DFT results

According to DFT-PBE, a 2D sheet of MoTe2 has a calculated minimum direct band gap of 1.133 eV.
According to WC, AuZn2 in Fm-3m has a mean atomic volume of 18.1 Å^3/atom.
At the r2SCANh level, YCa2H7 in Imm2 shows an E_form of -0.65 eV atom⁻¹.
According to DFT-r2SCAN, Be4MgLi in F-43m has an E_form of 0.07 eV atom⁻¹.
According to r2SCAN+rVV10 with independent particles and HSE06's gap, where absorption reaches 1 per μm, GaLiSe2 in Pna21 (gap: HSE06, wavelength: 589, thickness: 500) has a photon energy at which the absorption coefficient reaches 1 μm⁻¹ of 3.34 eV.
According to DFT-r2SCAN, Be4NiNb in Cmmm has an E_form of -0.27 eV atom⁻¹.
At the r2SCAN+rVV10 level, Lu3K4SbSe8 in R-3m shows a mean atomic volume of 27.7 Å^3/atom.
At the DFT-r2SCAN level, BeNiThSi2 in I-4m2 shows a ρ_calc of 7.62 g cm⁻³, a crystal binding energy relative to isolated atoms of 5.42 eV atom⁻¹ and a DOS(EF) of 0.228 per eV per atom.
At the DFT-r2SCAN level, ordered HfSnSe2.5S0.5 in Pmn21 shows a calculated minimum direct band gap of 1.23 eV.
At the PBEsol, on the structure from HSE06, of the electrons alone, at long wavelengths level, Sr4CaO9 in I4/mmm shows a refractive index n (PBEsol) of 1.863 and a Δn (PBEsol) of 0.059.
According to DFT-PBEsol, ordered Al0.25In0.75N in P-43m has a νH of 0.312, an empirical-model Hv of 9.756 GPa, an aggregate compressional wave velocity VP of 6.126 km s⁻¹, a transverse acoustic velocity vT in polycrystalline form of 3.203 km s⁻¹ and a Debye temperature from elastic wave velocities of 441.7 K.
At the PBE+D3(BJ) level, a sheet of HfZrTiSe6 in P312 (1 layer) shows an energy of cleavage of 0.48 J/m².
At the at 0 K, r2SCAN level, ordered CaHf0.5Ti0.5O3 in R3 shows a maximum clamped Pockels coefficient r^S of 17.72 pm/V, a maximum clamped electro-optic figure of merit n³r of 167.5 pm/V and a maximum ratio of clamped n³r to the dielectric constant in the field direction of 4.67 pm/V.
According to DD-r2SCANH, Li2CO3 in P3121 has a calculated band gap of 10.59 eV. Measurements on Li2CO3 (C2/c) find an optical gap of 7.5 eV (roughly, between 7.1 and 7.6 eV by the onset's assumed shape, at 295 K, by reflection electron energy loss spectroscopy).
At the r2SCAN+rVV10 level, Cu4SrP2 in R-3m shows a ρ_calc of 6.21 g cm⁻³, a crystal binding energy relative to isolated atoms of 4.12 eV atom⁻¹ and a DOS(EF) of 0.234 per eV per atom.
According to DFT (LDA), Ti substituting for Y in YRu3B2 in P6/mmm (1 in 6) (remark: doubtful: it includes the strain energy of another functional's geometry) has a substitution energy of 0.90 eV.
At the r2SCAN+rVV10 level, PdFeCsF6 in Imma shows a mean atomic volume of 16.4 Å^3/atom.
At the DFT-r2SCAN level, RbSc(CO3)2 in R-3 shows a ρ_calc of 3.06 g cm⁻³ and a crystal binding energy relative to isolated atoms of 5.97 eV atom⁻¹.
At the DFT-PBEsol level, tetragonal ZnF2 (+2% biaxial strain in the (001) plane) shows an elastic strain energy of 3.133 meV atom⁻¹ and an average in-plane stress (tensile positive) of 2.549 GPa.
According to DFT-r2SCAN, GdPt2Ga2 in P4/nmm has a ρ_calc of 12.37 g cm⁻³, a crystal binding energy relative to isolated atoms of 5.24 eV atom⁻¹ and a DOS(EF) of 0.52 per eV per atom.
According to mBJ, AlSb (+5.4% shear strain between [001] and [110]) has an average electron effective mass of 0.20 m_0. Measurements on unstrained AlSb (zincblende, F-43m) find an electron mass of 0.39 m_e.
According to DFT-PBEsol, tetragonal PbTiO3 in P4mm (at 20 GPa) has an elastic constant C11 of 454.9 GPa, an elastic constant C12 of 177.5 GPa, an elastic constant C13 of 182.0 GPa and an elastic constant C33 of 362.9 GPa. Experimentally, PbTiO3 (P4mm) at ambient pressure has a C11 of 235 GPa (single crystal, Brillouin scattering). Experimentally, PbTiO3 (perovskite, P4mm) at ambient pressure has a C12 of 97 GPa (300 K, Brillouin scattering). Experimentally, PbTiO3 (tetragonal, P4mm) at ambient pressure has a C13 of 70 GPa and a C33 of 66 GPa.
According to DFT-HSE06, KNaY2Te4 in R-3m has a calculated band gap of 1.91 eV.
At the r2SCAN+U level, Os2NiBa3O9 in P-3m1 shows a ρ_calc of 8.42 g cm⁻³ and a decomposition energy (negative if stable) of -37 meV atom⁻¹.
At the DFT-PBEsol level, 4H hexagonal Ag (-4.5% biaxial strain in the (0001) plane) shows a mean atomic volume of 15.7 Å^3/atom. When unstrained Ag (P63/mmc) is measured, the volume is 18.04 Å³/atom (diffraction).
According to the Bethe-Salpeter equation (on r2SCAN's bands), LuLiCl4 in P2/c has a lowest singlet exciton binding energy from the Bethe–Salpeter equation of 1.436 eV and a ΔEST of 221.8 meV.
According to DFT-r2SCAN, ZnCuLuS3 in R3m has a mean atomic volume of 20.8 Å^3/atom.
At the r2SCAN linear response, Monte Carlo level, CuBiO3 in R3c shows a Néel point calculated by the linear-response method of 596 K.
According to DFT (LDA), β-PbO2 in P42/mnm has a mean atomic volume of 13.8 Å^3/atom. In the lab, it shows a volume of 13.87 Å³/atom (diffraction).
According to DFT-PBE, SrN6 in Fddd (compare: mixture) has a PBE band gap of 3.68 eV.
According to DFT-r2SCAN, rhombohedral Al4C3 has a total magnetic moment per atom of 0.00 μ_B/atom.
At the Boltzmann equation in PET-MAD, on a structure that the potential relaxed and DFT didn't level, LuSF in Pnma (temperature: 300) shows a MLIP-BTE fraction of phonon thermal conductivity arising from intermode tunneling at room temperature of 6 %, a four-phonon scattering fraction for heat-carrying phonons at room temperature (BTE, MLIP) of 4 % and a thermal-conductivity-weighted median phonon mean free path at room temperature from the BTE with a machine-learning interatomic potential of 24.7 nm.